[optB86b-vdW] ferberite (FeWO4) (P2/c): μ_spin(Fe) = 3.27 Bohr magnetons [expt.: ordered moment 4.75 μB (for Fe, at 30 K, by neutron diffraction, on a powder)]
[r2SCAN+rVV10] cubic Te (Pm-3m): mean atomic volume = 32.0 Å3/atom [expt.: Te (P3121): volume 33.94 Å³/atom (diffraction)]